| Compound | Symmetry | System | experiment | Theory | Remark | Result |
|---|---|---|---|---|---|---|
| tetragonal Al4AsBi3 | P-4m2 | - | - | PET-MAD-S 1.6 (machine-learned potential) | without LO-TO splitting | ω_max(Γ) 332 cm^-1 |
| monoclinic Li2NiO3 | C2/m | (021)-oriented surface, no spin | - | r2SCAN meta-GGA | may be polar | surface energy per unit area 1.53 J/m2 |
| cubic Ti3ZnO | Pm-3m | - | - | r2SCAN meta-GGA | - | largest local moment 0.38 Bohr magnetons; μ_0M_s 0.00 T; magnitude of the spin polarization at the Fermi level 0.0 %; energy change from FM to the most stable non-FM ordering -8.9 meV per magnetic atom |
| boron nitride | - | substitutional Si impurity at the B site in a sheet, 1 in 16 | - | DFT (PBEsol) | - | net μ_spin per cell 1 Bohr magnetons; largest local magnetic moment (spin contribution) 0.244 Bohr magnetons |
| tetragonal Sr2ZnN2 | I4/mmm | -1% biaxial strain in the (001) plane | unstrained Sr2ZnN2 (I4/mmm): a = 3.857, c = 12.935 Å (diffraction) | DFT (PBEsol) | - | unit-cell edge length a 3.779 Å; c lattice constant 12.75 Å; D_calc 4.902 g/cc; average nearest-neighbor distance 2.105 Å; shortest Zn–X distance (X in the first shell) 1.821 Å; maximum first-shell Zn–neighbour separation r_max 1.821 Å |
| rhombohedral Al2TeSe | R3m | nanosheet, 2 layers | - | PET-MAD-S 1.6+D3(BJ) (machine-learned potential) | - | cleaving energy 0.25 J/m2 |
| hexagonal Mn2Be3Ge3 | P63/mcm | - | - | r2SCAN meta-GGA | - | net spin moment 0.00 μB per atom |
| monoclinic Mg3CdZn4O8 | Pm | - | - | HSE06@PBE | - | theoretical E_g^dir 2.929 eV |
| hexagonal Zr5Rh3N | P63/mcm | - | - | a learned potential, at 300 K with vibrations, on a structure that the potential relaxed and DFT didn't | - | volume at 300 K from a machine-learned potential including vibrational effects 16.97 Å3/atom |
| triclinic Ba3Hf3GeS10 | P-1 | - | - | r²SCAN, of the electrons alone, at long wavelengths | - | refractive index n 2.708; birefringence 0.109 |
| monoclinic LiLuSn2N4 | P2/m | - | - | r2SCAN meta-GGA | - | D_calc 8.25 g/cc; energy relative to the most stable decomposition products 76 meV/atom; cohesive energy of the solid 4.51 eV per atom |
| AuScO2 | P63/mmc | - | - | r²SCAN+rVV10 | - | D_calc 8.33 g/cc; energy relative to the most stable decomposition products 28 meV/atom; cohesive energy of the solid 5.89 eV per atom |
| tetragonal scandium digermanate | P41212 | - | - | r2SCAN meta-GGA | - | volume 11.6 Å3/atom |
| rhombohedral LuAlF6 | R-3 | - | - | r2SCAN meta-GGA | - | D_calc 4.64 g/cc; energy relative to the most stable decomposition products 29 meV/atom; cohesive energy of the solid 5.75 eV per atom |
| BiCuS2 | Pnma | - | volume 21.85 Å³/atom (diffraction) | HSEsol | - | volume 21.3 Å3/atom |
| antifluorite dilithium oxide | - | +0.75% shear strain between [001] and [110] | - | DFT (PBE) | - | frequency of the lowest Γ-point optical mode (negative values denote imaginary frequencies) 425.8 cm^-1 |
| Pt | Fm-3m | +3% uniaxial strain along [110] | - | MEAM (force field) | - | strain energy 6.768 meV/atom; uniaxial stress σ (positive in tension) 4.485 GPa |
| TaW | P4/nmm | 2 + 2 superlattice | - | DFT (PBEsol) | - | D_calc 18.32 g/cc; average nearest-neighbor distance 2.758 Å; unit-cell edge length a 3.195 Å; c lattice constant 6.478 Å; mean W–neighbor distance (8 nearest neighbors) 2.758 Å; mean Ta–neighbor distance (8 nearest neighbors) 2.803 Å |
| trigonal Ba5Au6P6 | P-31m | - | - | r2SCAN meta-GGA | - | D_calc 7.49 g/cc; energy relative to the most stable decomposition products 54 meV/atom; cohesive energy of the solid 3.89 eV per atom; electronic density of states at the Fermi level N(E_F) 0.17 per eV per atom |
| GaBP2 | R3m | - | - | PET-OMAD-S (machine-learned potential) | - | frequency of the lowest Γ-point optical mode (negative values denote imaginary frequencies) 113.8 cm^-1 |
| zinc blende aluminum monophosphide | F-43m | - | band gap 2.45 eV (300 K, indirect absorption edge) | GW (G₀W₀@PBE) | - | theoretical bandgap energy 2.34 eV |
| cubic Cs2LiYH6 | Fm-3m | - | - | r²SCAN+rVV10 | - | ΔE_f -0.39 eV per atom |
| MgO | Fm-3m | -1% biaxial strain in the (110) plane | unstrained MgO (Fm-3m): volume 9.44 Å³/atom (diffraction) | PET-OMat-S (machine-learned potential) | - | volume 9.5 Å3/atom |
| Nb2CSb MAX phase | - | (11-20)-oriented surface, 6.6 Å film | - | r²SCAN+SOC | - | WF 4.08 eV |